Calculated properties

crystal, symmetry, system, functional, lattice constant a [Å], lattice constant c [Å], density [g/cm³], mean distance to the nearest neighbour [Å], mean distance from the Ge site to its 10 nearest neighbours [Å], measured
Mo5Ge3, I4/mcm, 4 GPa, r2SCAN, 9.803, 4.932, 9.777, 2.542, 2.668, "Mo5Ge3 (I4/mcm) at ambient pressure: a = 9.845, c = 4.965 Å (single crystal, single-crystal diffraction)"